Computed values

| Crystal | Symmetry | Case | experimental value | Theory | Result |
|---|---|---|---|---|---|
| monoclinic GeTeSe | C2/m, no. 12 | at 300 K | - | r2SCAN+rVV10 | κL along a 0.59 W/(m·K); κL along b 5.7 W/(m·K); κph ∥ c 0.58 W/(m·K) |
| Ba2Sr2As2O | I4/mmm | at 300 K | - | r2SCAN+rVV10 | lattice thermal conductivity κL 1.8 W/(m·K); lattice thermal conductivity κ_pure of isotopically pure material 1.8 W/(m·K); phonon thermal conductivity κph in grains of size 100 nm 1.3 W/(m·K); lattice contribution to the thermal diffusivity 1.3 mm²/s; CV per unit volume 1.35 MJ/(m³ K); heat-capacity-weighted anharmonic phonon linewidth as a percentage of frequency 4.7 |
| KSbS2 | C2/c | at 300 K | thermal conductivity 1.58 W/(m K) (300 K) | r2SCAN+rVV10 | κL along a 1.9 W/(m·K); κL along b 1.3 W/(m·K); κph ∥ c 2.3 W/(m·K) |
| monoclinic PtSiSb | P2₁/c, no. 14 | at 600 K | - | r2SCAN | lattice thermal conductivity κL 9.9 W/(m·K); lattice thermal conductivity κ_pure of isotopically pure material 10 W/(m·K); phonon thermal conductivity κph in grains of size 100 nm 5.7 W/(m·K); lattice contribution to the thermal diffusivity 4.8 mm²/s; CV per unit volume 2.05 MJ/(m³ K); heat-capacity-weighted anharmonic phonon linewidth as a percentage of frequency 1.2 |
| monoclinic Mg₂Ta₂VO₈ | C2/c, no. 15 | at 600 K | - | r2SCAN+U | lattice thermal conductivity κL 3.1 W/(m·K); lattice thermal conductivity κ_pure of isotopically pure material 3.1 W/(m·K); phonon thermal conductivity κph in grains of size 100 nm 2.5 W/(m·K); lattice contribution to the thermal diffusivity 0.90 mm²/s; CV per unit volume 3.39 MJ/(m³ K); heat-capacity-weighted anharmonic phonon linewidth as a percentage of frequency 3.5 |
| Ruddlesden-Popper barium orthostannate | - | at 300 K | - | r2SCAN | κL along a 6.7 W/(m·K); κL along b 6.7 W/(m·K); κph ∥ c 5.0 W/(m·K) |
| orthorhombic Ga₅P₃Te₃ | Pmm2, no. 25 | at 300 K | - | r2SCAN+rVV10 | lattice thermal conductivity κL 7.8 W/(m·K); lattice thermal conductivity κ_pure of isotopically pure material 8.2 W/(m·K); phonon thermal conductivity κph in grains of size 100 nm 4.7 W/(m·K); lattice contribution to the thermal diffusivity 5.0 mm²/s; CV per unit volume 1.55 MJ/(m³ K); heat-capacity-weighted anharmonic phonon linewidth as a percentage of frequency 0.69 |
| tetragonal digallium tritelluride (Ga₂Te₃) | I4₁md, no. 109 | at 300 K | Ga2Te3 (defect zinc-blende, F-43m): thermal conductivity 0.5 W/(m K) (polycrystal, approximate, sintered pellet with in-plane vacancies, nearly temperature independent); Ga2Te3 (sphalerite, F-43m): thermal conductivity 1.4 W/(m K) (approximate) | r2SCAN+rVV10 | κL along a 1.4 W/(m·K); κL along b 1.4 W/(m·K); κph ∥ c 1.1 W/(m·K) |